Crystal  Symmetry  System  Theory  Remark  Result  lab value
La3Ni3Bi4  I-43d  -  r2SCAN  -  V$_{zz}$ at the La nucleus 6.58 ×10²¹ V/m²; asymmetry parameter η of the La EFG tensor 0.00; La NQCC (absolute value) 32.8 MHz; highest nuclear quadrupole resonance frequency of lanthanum 7.02 MHz; V$_{zz}$ at the Ni nucleus 0.53 ×10²¹ V/m²; asymmetry parameter η of the Ni EFG tensor 0.00  -
C$_{12}$H$_5$Cl$_5$  P$\bar{1}$  -  r²SCAN+rVV10 shifted to the HSE06 gap  -  principal refractive index at 589 nm (34° from a) 1.67; refractive index at 589 nm in a direction 45° from the b axis 1.96; refractive index at 28° from [001] at a wavelength of 589 nm 2.08  -
stannite silver zinc tin sulfide  -  -  HSE06  without LO-TO splitting  highest Γ-point phonon frequency 345 1/cm  -
beta-NaFeO2-type lithium gallium sulfide  -  -  r2SCAN  -  cell volume per atom 20.1 Å3/atom  volume = 19.90 Å³/atom (diffraction)
LaPd$_2$Pt$_2$Ag  Imm2  -  r2SCAN  -  cell volume per atom 18.5 Å3/atom  -
Nd$_2$BC  C2/m  -  r²SCAN+rVV10  -  ⟨V$_{Bader}$⟩(Nd) 28.3 Å^3; ⟨V$_{Bader}$⟩(B) 12.8 Å^3; ⟨V$_{Bader}$⟩(C) 17.3 Å^3  -
Mg3Ag2Zn  Cmmm  -  r2SCAN  -  E$_{form}$ -0.17 eV/atom  -
Ba$_2$Au$_3$Sn$_4$Ge  P$\bar{4}$m2  -  r2SCAN  -  E$_{form}$ -0.58 eV/atom  -
fcc Ni(100)/orthorhombic GeAsSe(001)  -  -  r²SCAN+rVV10  -  shortest interatomic distance across the interface 2.27 Å; interfacial dipole shift -0.08 eV  -
Na$_2$InYIBr$_5$  P1  -  LDA  -  calculated smallest direct gap 3.031 eV  -
Pd5Te4  P4/mmm  -  r²SCAN+rVV10  -  E$_{form}$ -0.07 eV/atom  -
Cu3Se2  R32  -  HSEsol  -  cell volume per atom 16.4 Å3/atom  Cu3Se2 (P-421m): volume = 17.56 Å³/atom (diffraction)
Bi$_2$Te$_3$ (bismuth(III) telluride)  Pnma  -  r²SCAN+rVV10 shifted to the HSE06 gap  -  calculated onset energy in excess of the band gap E$_g$ 0.16 eV; photon energy hν at the 10 per micron onset of direct absorption 1.29 eV; direct-transition absorption coefficient α(589 nm) 60 per μm; maximum theoretical PV efficiency for a 0.5-micrometer-thick absorber (direct absorption only) 26.8 %  -
Ca$_2$RhF$_8$  C2/m  -  r2SCAN  -  elastic tensor component C$_{44}$ 24.9 GPa; elastic tensor component C$_{55}$ 51.0 GPa; elastic tensor component C$_{66}$ 13.9 GPa; elastic tensor component C$_{15}$ -8.3 GPa; elastic tensor component C$_{25}$ 13.3 GPa; elastic tensor component C$_{35}$ 0.6 GPa  -
Ca2CrVO6  P21/c  -  HSE06  -  electronic dielectric constant 6.11; n 2.47; birefringence Δn 0.031; reflectivity below the band gap 0.180; clamped-ion polarisability 16.0 Å³ per formula unit  -
amorphous TeO$_2$  -  $\mathrm{S_{O}}$ defect, site-to-site average  HSE06  this method failed its lab check; a learned potential made the glass  E(2+/0) - E$_{VBM}$ 1.45 eV; E$_{CBM}$ - E(2+/0) 2.47 eV  -
BaMgPd  P4/nmm  -  r2SCAN  -  cell volume per atom 28.5 Å3/atom  -
Ba4Nb2TeO12  R3m  interstitial O  r²SCAN with HSE06 band edges  further charges may be stable  E(4+/3+) - E$_{VBM}$ 0.28 eV; E$_{CBM}$ - E(4+/3+) 4.15 eV; E(3+/2+) - E$_{VBM}$ 0.66 eV; E$_{CBM}$ - E(3+/2+) 3.77 eV; E(2+/+) - E$_{VBM}$ 0.73 eV; E$_{CBM}$ - E(2+/+) 3.70 eV  -
Ca4Sb2S  I-42d  -  r²SCAN+rVV10  -  elastic tensor component C$_{11}$ 86.3 GPa; elastic tensor component C$_{12}$ 30.2 GPa; elastic tensor component C$_{13}$ 18.6 GPa; elastic tensor component C$_{33}$ 69.0 GPa; elastic tensor component C$_{44}$ 13.7 GPa; elastic tensor component C$_{66}$ 23.1 GPa  -
Ti3TaN  Pm-3m  -  r2SCAN  -  real part of the relative permittivity at 633 nm -0.45; imaginary dielectric function ε$_2$(633 nm) 23  -
KI$_2$  C2/m  -  r²SCAN+rVV10  -  electron effective mass along a direction 10° from [10$\bar{1}$] 0.27 mₑ; conduction-band effective mass along b 5.2 mₑ  -
MoPt5Zn4  P4/mmm  -  r2SCAN  -  E$_{form}$ -0.56 eV/atom  -
Mo$_6$AlPt  Pm$\bar{3}$  superlattice with 1/1 periodicity  PBEsol+DMFT  -  calculated bandgap 0.00 eV  -
monoclinic ZrO2  P21/c  Ca on Zr's site next to Sc on Zr's site  PBE0  -  E$_{bind}$ for ($\mathrm{Ca_{Zr}}$-$\mathrm{Sc_{Zr}}$)$^{3-}$ formed from $\mathrm{Ca_{Zr}}^{2-}$ + $\mathrm{Sc_{Zr}}^{-}$ (positive means attraction) -0.29 eV  -
Ti$_4$GaSiC$_2$  P$\bar{6}$m2  -  rSCAN  -  average DOS within approximately ±0.2 eV of the Fermi level 0.347 states/eV per atom  -
Ti$_6$C$_5$  C2/m  -  optB86b-vdW  doubtful: it includes the strain energy of another functional's geometry  E$_{form}$ -0.96 eV/atom  -
NbMo$_5$  P4/mmm  -  r2SCAN  -  c-axis resistivity–mean free path product 7.485 10⁻¹⁶ Ω m²  -
MoCoB  Pnma  -  HSE06 + spin-orbit coupling  -  c-axis electrical conductivity per relaxation time σ/τ of the undoped material at room temperature 100 ×10¹⁸ per Ω m s; c-axis electrical conductivity per relaxation time σ/τ of the undoped material at 600 K 100 ×10¹⁸ per Ω m s; c-axis electrical conductivity per relaxation time σ/τ of the undoped material at 900 K 100 ×10¹⁸ per Ω m s  -
Ba2Ca2Sb2S  I4/mmm  holes  HSE06 + spin-orbit coupling  -  maximum PF/τ at room temperature 5.8 ×10¹⁰ W/(m K² s); maximum PF/τ at 600 K 14 ×10¹⁰ W/(m K² s); maximum PF/τ at 900 K 21 ×10¹⁰ W/(m K² s)  -
Sn$_5$Se$_4$S  I4/mmm  -  r²SCAN+rVV10  -  E$_{form}$ -0.43 eV/atom  -
Ir$_3$Si$_7$  Im$\bar{3}$m  -  r2SCAN  -  Pugh's ratio B/G 1.63; P-wave velocity V$_P$ 6.56 km/s; transverse sound velocity 3.81 km/s; average sound velocity 4.23 km/s; θ$_D$ 514 K; minimum lattice contribution to the thermal conductivity 1.3 W/(m K)  -
BaCaMnCoO$_5$  I4/mmm  -  optPBE-vdW  -  magnetization M 0.55 μB/atom  -